{"formula": "CsCl-type PdIn", "xc": "DFT-LDA", "average volume per atom [A^3/atom]": 16.6}
{"formula": "CaB2SnO6", "sg": "R-3", "xc": "GGA-PBE", "average volume per atom [A^3/atom]": 11.4, "experimental value": "volume 10.96 Å³/atom (diffraction)"}
{"formula": "B11 TiAg", "sg": "P4/nmm", "xc": "GGA-PBEsol", "average volume per atom [A^3/atom]": 16.6, "experimental value": "TiAg (P4/mmm): volume 17.17 Å³/atom (diffraction)"}
{"formula": "Ba4Nb2O9", "sg": "P-3m1, No. 164", "xc": "HSE", "average volume per atom [A^3/atom]": 16.9}
{"formula": "K2HgSe2", "sg": "Ibam, No. 72", "xc": "r2SCAN+rVV10", "average volume per atom [A^3/atom]": 31.9}
{"formula": "Cs2FeAuF6", "sg": "Fm-3m, No. 225", "xc": "r2SCAN+U", "average volume per atom [A^3/atom]": 17.6}
{"formula": "Cs2KFeF6", "sg": "P4/mmm, No. 123", "xc": "r2SCAN+U", "average volume per atom [A^3/atom]": 18.8}
{"formula": "K3Pt2H8", "sg": "P4/mmm, No. 123", "xc": "r2SCAN+rVV10", "average volume per atom [A^3/atom]": 15.3}
{"formula": "Li3Mg3GaGe2", "sg": "P-62m, No. 189", "xc": "GGA-PBE", "average volume per atom [A^3/atom]": 17.9}
{"formula": "AuCuAl", "sg": "F-43m", "xc": "GGA-PBEsol", "average volume per atom [A^3/atom]": 16.3}
{"formula": "TaTiC2", "sg": "P4/mmm, No. 123", "xc": "WC", "average volume per atom [A^3/atom]": 10.5}
{"formula": "Mg2Ni3Ga", "sg": "P-3m1, No. 164", "case": "nonmagnetic calculation", "xc": "r²SCAN", "average volume per atom [A^3/atom]": 12.9}
{"formula": "vacancy-ordered double perovskite Cs2PbCl6", "sg": "Fm-3m, No. 225", "xc": "PBEsol+D3(BJ)", "average volume per atom [A^3/atom]": 28.8, "experimental value": "volume 31.39 Å³/atom (diffraction)"}
{"formula": "NaHP2O6", "sg": "Cc, No. 9", "xc": "r²SCAN", "average volume per atom [A^3/atom]": 13.1}
{"formula": "YGeSbO6", "sg": "Cm", "xc": "HSE", "average volume per atom [A^3/atom]": 12.6}
{"formula": "CsSrVO4", "sg": "Cmcm", "xc": "GGA-PBE", "average volume per atom [A^3/atom]": 18.7}